DFT results

compound	symmetry	case	method	remark	result	experimental value
KZnSH	R-3m	-	MS0	-	mh* (harmonic average over directions) 0.903 m₀	-
Sr2SCl2	R-3m	-	r2SCAN+D3(BJ)	doubtful	mh* (harmonic average over directions) 1.263 m₀	-
ScY2AlO6	C2/m	-	SG4	-	mh* (harmonic average over directions) 1.037 m₀	-
Mg3ZnSi2O8	P-3m1, no. 164	-	r2SCAN+rVV10	doubtful	mh* (harmonic average over directions) 1.906 m₀	-
Ba2SrTeS2	Cm, no. 8	-	DFT (LDA)	-	mh* (harmonic average over directions) 0.454 m₀	-
YGeTaO6	P312, no. 149	ε_biax = -3% in the (0001) plane, all other strains zero	hybrid DFT (HSE06)	doubtful	mh* (harmonic average over directions) 1.937 m₀	-
In2Al3As3P2	Imm2, no. 44	-	DFT (r2SCAN)	-	mh* (harmonic average over directions) 0.256 m₀	-
Li2GeS3	Imm2	-	hybrid DFT (HSE06)	-	mh* (harmonic average over directions) 1.029 m₀	-
MgHgCd2Se4	P222_1, no. 17	superlattice period 2 + 2	optB88-vdW	-	mh* (harmonic average over directions) 0.170 m₀	-
C6H14N2Te10	P-1, no. 2	-	optB86b-vdW	doubtful	mh* (harmonic average over directions) 1.219 m₀	-
BaSrHfS4	Cmcm, no. 63	-	rev-vdW-DF2	doubtful	mh* (harmonic average over directions) 0.758 m₀	-
Pt2Ge2TeSe	P2_1, no. 4	superlattice period 4 + 4	GLLB-SC	doubtful	mh* (harmonic average over directions) 0.237 m₀	-
Ba4Te3O	Pm-3m, no. 221	-	r2SCAN+D3(BJ)	-	mh* (harmonic average over directions) 1.369 m₀	-
CsNiF3	Pm-3m, no. 221	-	AM05+U	-	mh* (harmonic average over directions) 1.518 m₀; largest local spin magnetic moment μ_spin 1.840 Bohr magnetons	CsNiF3 (P63/mmc): ordered moment = 2.26 μB (for Ni, neutron diffraction)
Zn6SeTe5	R3, no. 146	-	DFT (PBEsol)	-	mh* (harmonic average over directions) 0.225 m₀; arithmetic mean of the Voigt and Reuss shear moduli 24.25 GPa; VRH-averaged elastic modulus E 62.95 GPa; elastic constant C11 86.54 GPa; elastic constant C12 38.60 GPa	-
Rb2Al2AsP	P2/c	2 + 2 superlattice	DFT (r2SCAN)	-	mh* (harmonic average over directions) 0.461 m₀	-